Simulation summary

| formula | space group | case | method | calculated energy gap [eV] | experiment |
|---|---|---|---|---|---|
| ordered RaSe₀.₂₅S₀.₇₅ | Cmmm | - | HSE06 hybrid DFT | 3.19 | - |
| α-GeSe | Pnma | +1.5% biaxial strain in the (001) plane | r2SCAN+rVV10 | 0.99 | unstrained GeSe (Pnma): band gap = 1.2 eV (optical) |